{"compound": "AsGa₃P₂", "space_group": "Pmm2", "method": "r²SCAN50", "calculated lowest direct band-gap energy E_dir [eV]": 4.261}
{"compound": "ordered In₀.₂₅Ga₀.₇₅S", "space_group": "R3m", "system": "at a pressure of 2 GPa", "method": "HSE06+D3(BJ)", "calculated lowest direct band-gap energy E_dir [eV]": 2.238}
{"compound": "Al₂SSe₂", "space_group": "Cc", "system": "+2% biaxial strain parallel to (010), zero out-of-plane strain", "method": "DFT-HSE06", "calculated lowest direct band-gap energy E_dir [eV]": 3.430}
{"compound": "MgZnO2", "space_group": "P-6m2", "method": "DFT (LDA)", "calculated lowest direct band-gap energy E_dir [eV]": 2.100, "experiment": "MgZnO2 (alloy, P63mc): band gap = 4.5 eV (film)"}
{"compound": "AlGeO₆Ta", "space_group": "P4₂nm", "method": "DD-r²SCANH", "calculated lowest direct band-gap energy E_dir [eV]": 4.492}
{"compound": "Br₆Cs₂Ge", "space_group": "Fm-3m", "method": "HSE03", "calculated lowest direct band-gap energy E_dir [eV]": 1.950}
{"compound": "Ba₂BiLi₂Sb", "space_group": "Imma", "system": "+2% biaxial strain parallel to (001), zero out-of-plane strain", "method": "DFT-HSE06", "calculated lowest direct band-gap energy E_dir [eV]": 0.861, "energy relative to the unstrained structure [meV/atom]": 5.287, "mean in-plane stress (negative in compression) [GPa]": 1.379}
{"compound": "S₃Sn₂", "space_group": "R-3", "method": "OFR2", "calculated lowest direct band-gap energy E_dir [eV]": 0.816}
{"compound": "Be₅Pt", "space_group": "F-43m", "system": "-2.4% biaxial strain parallel to (001)", "method": "DFT (LDA)", "remark": "doubtful: the gap is so narrow that the bands may be crossed or inverted", "calculated lowest direct band-gap energy E_dir [eV]": 0.734}
{"compound": "AuCaO₂", "space_group": "C2/m", "method": "PBEsol+D3", "calculated lowest direct band-gap energy E_dir [eV]": 1.223}
{"compound": "B1 BrK", "system": "uniaxial strain ε = -3% along [111]", "method": "GW (G₀W₀@r²SCAN)", "calculated lowest direct band-gap energy E_dir [eV]": 7.308, "experiment": "unstrained BrK (NaCl structure, Fm-3m): band gap = 7.5 eV (approximate value)"}
{"compound": "α-PbO", "space_group": "P4/nmm", "system": "-1% uniaxial strain along [100]", "method": "DFT-HSE06", "calculated lowest direct band-gap energy E_dir [eV]": 3.270, "experiment": "unstrained PbO (P4/nmm): smallest direct gap = 2.84 eV (300 K, optical absorption)"}
{"compound": "As₂BaGeO₈", "space_group": "C2/m", "method": "QSGW", "calculated lowest direct band-gap energy E_dir [eV]": 7.340}
{"compound": "BiF₆HgLi", "space_group": "P3", "method": "optB88-vdW", "calculated lowest direct band-gap energy E_dir [eV]": 3.743}
{"compound": "Ca3SeC3", "space_group": "Cmmm", "system": "+1.5% uniaxial strain along [010], other dimensions held", "method": "DSH", "calculated lowest direct band-gap energy E_dir [eV]": 1.526}
{"compound": "Hg₂MgSe₆Zn₃", "space_group": "P3m1", "method": "N12-SX", "calculated lowest direct band-gap energy E_dir [eV]": 1.136}
{"compound": "BeSe₆Zn₅", "space_group": "P3m1", "method": "TASK", "calculated lowest direct band-gap energy E_dir [eV]": 3.154}
{"compound": "GaO₆ScZn₃", "space_group": "R3m", "method": "PBE0", "calculated lowest direct band-gap energy E_dir [eV]": 4.100}
{"compound": "monoclinic O₃Y₂", "space_group": "C2/m", "system": "uniaxial strain ε = +1.5% along [100]", "method": "DD-RSH-CAM", "calculated lowest direct band-gap energy E_dir [eV]": 7.287, "experiment": "unstrained O3Y2 (cubic, Ia-3): band gap = 5.6 eV"}
{"compound": "HfLi₂N₂", "space_group": "P-3m1", "method": "r²SCAN0", "calculated lowest direct band-gap energy E_dir [eV]": 4.922}
{"compound": "BiCa₂O₆Sc", "space_group": "R3", "system": "+2.25% shear, axes [0001] and [11-20]", "method": "GW (G₀W₀@HSE06)", "calculated lowest direct band-gap energy E_dir [eV]": 4.846}
{"compound": "Li₇NbO₆", "space_group": "R3", "system": "+2% biaxial strain parallel to (11-20), zero out-of-plane strain", "method": "DFT-PBEsol", "calculated lowest direct band-gap energy E_dir [eV]": 3.967}
{"compound": "Al₂As₃Ga₂Sb", "space_group": "R3m", "method": "MS-B86bl", "remark": "doubtful: the gap is so narrow that the bands may be crossed or inverted", "calculated lowest direct band-gap energy E_dir [eV]": 0.125}
{"compound": "AlSb", "space_group": "F-43m", "system": "-1% uniaxial strain along [110]", "method": "RS-DDH", "calculated lowest direct band-gap energy E_dir [eV]": 1.926, "experiment": "unstrained AlSb (F-43m): smallest direct gap = 2.22 eV"}
{"compound": "Ag₂AlInSe₄", "space_group": "I-4", "method": "optB86b-vdW", "calculated lowest direct band-gap energy E_dir [eV]": 0.528}
{"compound": "O₈SrTiV₂", "space_group": "P-3m1", "method": "HSEsol", "calculated lowest direct band-gap energy E_dir [eV]": 3.667}
{"compound": "cubic antiperovskite Mg₃NSb", "system": "at a pressure of 10 GPa", "method": "DFT (LDA)", "calculated lowest direct band-gap energy E_dir [eV]": 0.892, "experiment": "Mg3NSb (Pm-3m): smallest direct gap = 1.3 eV (film, 295 K, optical absorption onset)"}
{"compound": "MgHg4STe4", "space_group": "I-4m2", "method": "DFT-HSE06", "calculated lowest direct band-gap energy E_dir [eV]": 0.500, "directionally averaged hole effective mass (harmonic mean) [m₀]": 0.122}
{"compound": "LiNaO₄SiSr", "space_group": "I-4", "system": "-3% biaxial strain parallel to (001)", "method": "evGW0@r²SCAN", "calculated lowest direct band-gap energy E_dir [eV]": 7.966}
{"compound": "Li₂Na₂STe", "space_group": "P4mm", "method": "DD-RSH-CAM", "calculated lowest direct band-gap energy E_dir [eV]": 2.787}
{"compound": "Mg₈SSeTe₆", "space_group": "Pm", "system": "uniaxial strain ε = +2% along [010]", "method": "DFT-HSE06", "calculated lowest direct band-gap energy E_dir [eV]": 3.254, "energy relative to the unstrained structure [meV/atom]": 1.498, "applied uniaxial stress (σ > 0 for tension) [GPa]": 0.766}
{"compound": "TiRu2Si", "space_group": "Fm-3m", "system": "-0.5% uniaxial strain along [110]", "method": "DFT-HSE06", "calculated lowest direct band-gap energy E_dir [eV]": 1.210}